Computed values

At the r2SCAN level, Au1 In2 Sc1 in P4/mmm shows a width of the photon-energy range with hyperbolic dispersion of 0.00 eV and an average interband contribution to Im(ε) in the 800–2500 nm range of 29.

According to r2SCAN, Co1 Ga5 Tb1 in P4/mmm has a CIELAB lightness of 78, a CIELAB red-green coordinate a* of 0.00, a CIELAB b* of -7 and a colour coordinate C* (CIELAB) of 7.

At the r2SCAN level, Ca1 H1 Na1 O4 Si1 in P2_1 (remark: signs depend on the cell's orientation) shows a nonlinear optical coefficient d23 of -0.31 pm/V, a nonlinear optical coefficient d16 of -0.24 pm/V, a nonlinear optical coefficient d22 of 0.14 pm/V and a nonlinear optical coefficient d14 of -0.09 pm/V.

At the r2SCAN level, Cu2 Fe1 Pd9 in P4/mmm shows a partial DOS of Fe 3d states at EF per eV and Fe atom of 0.67, a partial DOS of Pd 4d states at EF per eV and Pd atom of 0.98 and a partial DOS of Cu 3d states at EF per eV and Cu atom of 0.16.

According to r2SCAN, an Au1 La2 Ni2(110) slab in Cmmm (film thickness 11.3 Å) has a DOS near EF (about ±0.2 eV) of 0.812 states/eV per atom.

According to vdW-DF2, CaFAt in P4/nmm has a direction-averaged hole mass mh (harmonic mean) of 0.685 m_e.

According to r2SCAN+rVV10, Cu1 O8 Re2 in P-1 has an average volume per atom of 15 Å^3/atom.

At the r2SCAN level, Co3 Ga16 Y4 in P4/mmm shows a mean Bader charge on yttrium atoms of 1.53 e, a mean Bader charge on cobalt atoms of -0.54 e and a mean Bader charge on gallium atoms of -0.28 e.

According to r2SCAN, Ta8Fe in I4/mmm has a shortest Ta–Fe bond length of 2.76 Å and a distance between nearest tantalum atoms of 2.82 Å.

At the PBEsol level, Hg1 O6 Ru1 Sr2 in C2/m shows a lowest Γ-point phonon frequency excluding acoustic modes (imaginary reported as negative) of 71.24 cm^-1.

At the PBEsol level, C3 V4 in R-3m shows a phonon resistivity ρph perpendicular to c at room temperature of 24.44 μΩ cm, an e-ph resistivity at room temperature (I ∥ c) of 50.00 μΩ cm, an electron-phonon mass enhancement parameter λ of 0.292 and an electronic MFP λe (T = 300 K) of 5.660 nm.

According to PET-OMat-S (machine-learned potential), Au1 B4 Ba2 Rh1 Ru2 in C222 has a compression modulus of 84 GPa.

At the r2SCAN + SOC level, electrons in Ag2 S3 Si1 in Cmc2_1 shows a Seebeck coefficient α for a doping density of 1e+18/cm³ at 900 K of -468 μV K⁻¹, a Seebeck coefficient α for a doping density of 1e+19/cm³ at 900 K of -275 μV K⁻¹ and a Seebeck coefficient α for a doping density of 1e+20/cm³ at 900 K of -113 μV K⁻¹.

According to r2SCAN, Ba1 Ca1 Ni1 Sr2 in P4/mmm has a bare conduction-electron plasma energy Ep of 2.52 eV, an energy of the lowest plasmon mode of 4.83 eV, a width of the transparency window above the plasmon of 0.00 eV, a localised surface plasmon Q factor (−ε1/ε2) for 633 nm light of 0.36, an αs (opaque sample) of 45 % and a T_vis of a 10 nm film of 43 %.

According to r2SCAN, CaAgPdF6 in C2/c (remark: Some of its fitted couplings may be false, so none of these values can be relied on) has a θCW of 6.1 K.

According to r2SCAN+U, Cs2 Fe1 O4 in Pnma has a ⟨V_Bader⟩(Cs) of 34.2 Å3, a ⟨V_Bader⟩(Fe) of 7.5 Å3 and a ⟨V_Bader⟩(O) of 17.7 Å3.

Experiment gives SiO2 (P3221) a volume of 12.57 Å³/atom (diffraction). According to rMS-RPBEl, SiO2 in Ibam has an average volume per atom of 14 Å^3/atom.

According to r2SCAN+U+rVV10, Cl5 Mn1 Ra1 in Cc has a Mn spin moment magnitude (with SOC) of 3.71 μ_B.

At the r2SCAN level, B4 Ba1 Pt4 in I4/m shows a bare conduction-electron plasma energy Ep of 3.53 eV, a minimum Drude plasma frequency over polarization directions of 2.78 eV, an energy of the lowest plasmon mode of 16.79 eV, an αs (opaque sample) of 45 %, a T_vis of a 10 nm film of 26 % and a width of the photon-energy range with hyperbolic dispersion of 0.00 eV.

At the r2SCAN level, Au4 Ba2 Ga3 Si1 in P-4m2 shows a shortest Au–Ga bond length of 2.63 Å, a shortest Au–Si bond length of 2.63 Å and a shortest Ba–Ga bond length of 3.46 Å.

According to r2SCAN+rVV10, B1 C8 Rb1 in P-62m has a mass per unit volume of 2.31 g/cm³, a decomposition energy ΔEd (compound minus competing phases) of 20 meV/atom and a cohesive energy (E_coh) of 6.97 eV/atom.

At the HSE06 level, C3H12N12O3 in P-1 shows a calculated bandgap of 4.5 eV.

According to r2SCAN with HSE06 band edges, Ce on Cd's site in Cd2Si2AsP3 in C2 (in the growth that favours it most) has an E_f(q = +2, EF = E_VBM) of 1.07 eV, an E_f(q = +1, EF = E_VBM) of 0.95 eV, an E_f(q = 0, EF = E_VBM) of 2.84 eV, an E_f(q = -1, EF = E_VBM) of 4.79 eV and an E_f(q = -2, EF = E_VBM) of 7.13 eV.

At the r2SCAN+rVV10 level, a neutral Cd vacancy (V_Cd) in As1 Cd2 I1 Sb2 in C2/c (in the cadmium-rich limit) shows a formation enthalpy of 2.0 eV.